O's first electron affinity is 141 kJ/mol.

Tables give the first electron affinity of Dy as 1.5 kJ/mol.

The first electron affinity of Ti is 7.3 kJ/mol.

What is the first electron affinity of H? It is 73 kJ/mol.

Tables give the first electron affinity of Co as 64 kJ/mol.

The first electron affinity of W is 79 kJ/mol.